First-principles data

Formula  Space group  Case  Functional  Remark  Result  experiment
K3Sb7O9S3  P63  -  r²SCAN  -  ΔE(VB1–VB2) 0.00 eV  -
2H ε-gallium selenide  -  -  HSE06  -  calculated bandgap energy 1.85 eV  band gap = 2.03 eV (300 K, quoted from Bube 1960)
sodium copper fluoride (Na3CuF7)  Cm, no. 8  -  r²SCAN  -  m_h* along b 27 m_0  -
NiCo2SnO6  Pc  -  r2SCAN+U+rVV10  -  volume per atom 9.4 Å³/atom  -
Y-Pd-Au compound Y3Pd2Au  P21/m, no. 11  -  r²SCAN  -  second-order elastic constant C44 33.6 GPa; second-order elastic constant C55 24.7 GPa; second-order elastic constant C66 36.3 GPa; second-order elastic constant C15 3.2 GPa; second-order elastic constant C25 1.5 GPa; second-order elastic constant C35 1.2 GPa  -
terbium ruthenate pyrochlore  -  -  r²SCAN  4f levels left out  E above hull 0.0 meV atom⁻¹; mass per unit volume 7.97 g/cc; net moment of the non-4f electrons 0.00 μB per formula unit  -
CsBa2Ta3O10  P4/mmm  Ti on Ta's site, site 1d at 0.5 0.5 0.5  r2SCAN with HSE06 band edges  further charges may be stable  PL band width W(300 K) for electron capture by the 0 state 0.63 eV  -
calcium tin telluride (CaSn5Te6)  C2/m, no. 12  n-type conduction  r2SCAN with spin–orbit coupling  The undoped crystal's own electrons and holes change the coefficient by 10 μV/K or more up to 10¹⁸ per cm³ at 600 K and up to 10¹⁹ at 900 K, and the second set's often at heavier doping and lower temperature too. Those values hang on the gap, and on giving electrons and holes the same relaxation time. r2SCAN usually makes a gap too narrow. HSE06 gives these bands a gap of 0.51 eV  peak thermoelectric power factor per relaxation time at room temperature 21 ×10¹⁰ W/(m K² s); peak thermoelectric power factor per relaxation time at 600 K 53 ×10¹⁰ W/(m K² s); peak thermoelectric power factor per relaxation time at 900 K 88 ×10¹⁰ W/(m K² s)  -
titanium ruthenium germanide (TiRuGe)  Ima2, no. 46  -  HSE06 with spin–orbit coupling  -  c-axis Seebeck coefficient α_c (undoped, T = 300 K) 20 μV/K; c-axis Seebeck coefficient α_c (undoped, T = 600 K) 38 μV/K; c-axis Seebeck coefficient α_c (undoped, T = 900 K) 43 μV/K  -
tetragonal inverse spinel magnesium orthostannate  -  at a temperature of 300 K  r²SCAN  -  frequency at 50% cumulative lattice thermal conductivity for 100 nm grains 90 cm⁻¹; frequency at 90% cumulative lattice thermal conductivity for 100 nm grains 221 cm⁻¹  -
BaSeP2O8  C2/m  -  PBEsol  -  calculated min. direct gap 3.233 eV  -
copper metaphosphate (CuP2O6)  C2/c, no. 15  -  HSE06  -  largest unsigned sphere-projected magnetic moment among copper sites 0.80 μB  -
Zr-Zn compound Zr5Zn4  P63/mcm, no. 193  -  r²SCAN  metallic, and in good metals electrons carry most of the heat  ratio of bulk to shear moduli (K/G) 2.13; P-wave velocity V_P 4.91 km s⁻¹; sound velocity v_T (shear mode) 2.64 km s⁻¹; Debye-averaged speed of sound 2.95 km s⁻¹; Debye characteristic temperature 328 K; κ_min 0.79 W m-1 K-1  -
monoclinic hafnium oxide  P21/c, no. 14  pair made of F at the O position and Sr at the Hf position  r²SCAN  -  energy of the lowest-lying structure found with net charge -1 and pair distance 4.87 Å, referenced to the closest pair 0.68 eV; energy of the lowest-lying structure found with net charge -1 and pair distance 4.98 Å, referenced to the closest pair 0.66 eV  -
LaIr4Zn  P-6m2  -  r²SCAN  -  C_abs/V of a small sphere in water (400–700 nm) 13 μm²/μm³; C_abs/V of a small sphere in water (700–1350 nm) 3.7 μm²/μm³  -
Sn2Si2O7  P-1, no. 2  -  r²SCAN  -  second-order elastic constant C11 224 GPa; second-order elastic constant C12 49.4 GPa; second-order elastic constant C13 60.0 GPa; second-order elastic constant C22 200 GPa; second-order elastic constant C23 48.1 GPa; second-order elastic constant C33 189 GPa  -
Bi2O3  I213  -  r²SCAN  -  formation energy -1.03 eV per atom  Bi2O3 (P21/c): formation enthalpy = -573.9 kJ/mol
magnesium molybdate (MgMoO4)  Cmcm, no. 63  -  r²SCAN  -  incompressibility 65 GPa  -
manganese technetium chloride (MnTcCl6)  C2, no. 5  -  r2SCAN+U+rVV10  -  d_NN(Tc–Cl) 2.36 angstrom; d_NN(Mn–Cl) 2.51 angstrom  -
a-Al0.39Si0.35Ba0.26O1.55  -  -  r2SCAN+rVV10  a learned potential made the glass; this method failed its lab check; its conductivities tend to be low  κ at room temperature in the Allen-Feldman model 0.693 W m-1 K-1; thermal diffusivity coefficient at room temperature 0.375 mm²/s  -
ordered Ba0.5Ca0.5O  Pnma, no. 62  (102)-oriented surface, terminated by Ba over O, Ba and O, from the bulk band edges  r²SCAN  -  surface ionisation energy 3.48 eV  -
Mg-Ag-In compound Mg3Ag2In3  R32, no. 155  -  r²SCAN  -  lightness (L*) 91; a* -1; b* -2; C*_ab 2  -
YCrPoO6  P-31c, no. 163  -  r2SCAN shifted to the HSE06 gap  -  calculated excess of the optical onset over the energy gap 0.11 eV; energy at which direct absorption first reaches 10 per micrometre 2.26 eV; direct absorption coefficient at 589 nm 2.8 per μm; ideal solar cell efficiency for a 0.5 μm thick absorber with direct absorption only 18.5 %  -
SrCaSe2  P63/mmc  -  r2SCAN+rVV10  -  E above hull 62 meV atom⁻¹; crystal binding energy relative to isolated atoms 4.69 eV per atom; mass per unit volume 4.23 g/cc  -